Calculated properties

According to r2SCAN+U, AgCl$_{6}$Ni$_{2}$ (#162) has a magnetic moment of 0.33 Bohr magnetons per atom.
According to PBEsol, Ga$_{2}$Se$_{3}$ (#169) (+0.5% biaxial strain in the (10-10) plane) has a hole effective mass (harmonic mean over directions) of 0.413 m_e, a strain energy E$_{s}$ of 0.203 meV atom⁻¹ and a mean in-plane stress σ$_{∥}$ (positive = tensile) of 0.395 GPa.
According to r2SCAN+U, Ca$_{2}$FeO$_{6}$Rh (#14) has a largest atomic magnetic moment of 3.87 μB, a magnetisation μ$_{0M}$ of 0.00 T and an energy gain of the FM state over the most stable alternative spin configuration of -7 meV per magnetic atom.
At the HSE06 level, FeO$_{8}$Se$_{2}$Tl (#148) shows a computed energy band gap of 3.26 eV.
According to PET-OMAD-S (machine-learned potential), Li$_{3}$N (#221) has a formation enthalpy of -0.41 eV/atom. Experimentally, Li3N (P6/mmm) has a formation enthalpy of -164 kJ/mol.
According to r2SCAN, Al$_{5}$RhSc$_{6}$ (#65) has a ρλ product along the least favorable axis of 42.2 ×10⁻¹⁶ Ω m².
According to r2SCAN+U+rVV10, Na2AgMnBr6 (P1) has a partial DOS of Ag 4d states at E$_{F}$ per eV and Ag atom of 0.33, a partial DOS of Mn 3d states at E$_{F}$ per eV and Mn atom of 0.16 and a partial DOS of Br 4p states at E$_{F}$ per eV and Br atom of 0.19.
According to r2SCAN, Ca$_{2}$O$_{3}$Pd (#71) has a m$_{h}$* (∥ b) of 0.60 m_e and an effective hole mass parallel to a of 4.2 m_e.
At the r2SCAN level, YScRuPt (P4mm) shows a hyperbolic window width of 0.00 eV and an average imaginary part of the interband relative permittivity (800–2500 nm) of 54.
At the HSE06 level, the $\mathrm{Li_{i}}$ defect in β-O$_{5}$V$_{2}$ (remark: further charges may be stable) shows a (+/0) level relative to the valence band maximum of 2.50 eV and a (+/0) level's depth below the conduction band minimum of 0.39 eV.
According to r2SCAN+rVV10, FSe (#1) has an effective hole mass parallel to a of 0.92 m_e, a hole effective mass at 2° from the normal to the ac plane of 1.2 m_e and an out-of-plane hole effective mass (⊥ ab) of 17 m_e.
At the r2SCAN+SOC level, Cu$_{4}$InSc (#216) (remark: The undoped crystal's own electrons and holes change the coefficient by 10 μV/K or more up to 10²¹ per cm³ at 300 K, up to 10²¹ at 600 K and up to 10²¹ at 900 K, and the second set's often at heavier doping and lower temperature too. Those values hang on the overlap, and on giving electrons and holes the same relaxation time. r2SCAN can close a real gap. HSE06 gives these bands no gap) shows a Seebeck coefficient S of the undoped material at 300 K of 19 μV/K, a Seebeck coefficient S of the undoped material at 600 K of 21 μV/K and a Seebeck coefficient S of the undoped material at 900 K of 20 μV/K.
According to r2SCAN, AuCaGaIn (#36) has a partial DOS of Ca 3d states at E$_{F}$ per eV and Ca atom of 0.27, a partial DOS of Au 5d states at E$_{F}$ per eV and Au atom of 0.057, a partial DOS of In 5s states at E$_{F}$ per eV and In atom of 0.042, a partial DOS of In 5p states at E$_{F}$ per eV and In atom of 0.28, a partial DOS of Ga 4s states at E$_{F}$ per eV and Ga atom of 0.048 and a partial DOS of Ga 4p states at E$_{F}$ per eV and Ga atom of 0.26.
According to r2SCAN, As$_{7}$B$_{3}$Ga$_{4}$ (#160) (remark: without LO-TO splitting) has a highest Γ-point phonon frequency of 647 1/cm.
According to r2SCAN+rVV10, CdHPRb$_{2}$ (#11) has a convex hull distance ΔE$_{hull}$ of 36 meV atom⁻¹, an E$_{coh}$ of 2.13 eV/atom and a theoretical density of 3.67 g/cm^3.
According to r2SCAN+D3(BJ), C9H3BCl4F2N2 (P-1) (at 3 GPa) has a volume per atom of 11.6 Å3/atom. Experiment gives C9H3BCl4F2N2 (P-1) at ambient pressure a volume of 13.74 Å³/atom (90 K, diffraction).
According to r2SCAN, NiCr7N8 (P4/mmm) has a magnetic moment of 0.25 Bohr magnetons per atom.
According to r2SCAN, Ir$_{2}$S$_{3}$ (#60) has a convex hull distance ΔE$_{hull}$ of 0.0 meV atom⁻¹, an E$_{coh}$ of 5.13 eV/atom, a theoretical density of 10.1 g/cm^3 and a formation energy with SOC of -0.500 eV/atom. As measured, it has a cohesive energy of 5.06 eV per atom, a density of 10.2 g/cm³ and a formation enthalpy of -58.4 kcal/mol, or -0.506 eV/atom (298 K).
According to the RPA on formation and cohesion (on r2SCAN's orbitals), MnBe3 (P4/mmm) has a RPA atomization energy per atom of 3.15 eV/atom.
At the PET-MAD-S 1.6 (machine-learned potential) level, Hg$_{2}$MgN$_{4}$W (#121) shows a lowest optical phonon frequency at Γ (imaginary shown as negative) of 49.52 1/cm.
At the rigid-ion Morse (force field) level, Sr3Ti2ZrO9 (P-3m1) shows a volume per atom of 12.8 Å3/atom.
According to r2SCAN+U, F$_{6}$MoW (#148) (at 300 K) has a phonon thermal conductivity (κ$_{ph}$) of 6.8 W m⁻¹ K⁻¹, a lattice thermal conductivity κ$_{pure}$ of isotopically pure material of 6.8 W m⁻¹ K⁻¹, a phonon thermal conductivity for a grain size of 100 nm of 5.2 W m⁻¹ K⁻¹, a lattice heat diffusivity of 2.8 mm²/s, a heat capacity at constant volume (C$_{v}$) of 2.45 MJ/(m³ K) and a heat-capacity-weighted anharmonic linewidth-to-frequency ratio in percent of 3.4.
At the r2SCAN level, F$_{6}$MgTa (#2) shows a spin-orbit-corrected cohesive energy E$_{coh}$ of 5.29 eV/atom.
At the r2SCAN level, Sc2AgZn16 (R3m) shows an imaginary part of the dielectric constant due to interband transitions at 0.5 eV of 133, an imaginary part of the dielectric constant due to interband transitions at 0.75 eV of 65, an imaginary part of the dielectric constant due to interband transitions at 1 eV of 36, an imaginary part of the dielectric constant due to interband transitions at 1.25 eV of 26, an imaginary part of the dielectric constant due to interband transitions at 1.5 eV of 22 and an imaginary part of the dielectric constant due to interband transitions at 2 eV of 23.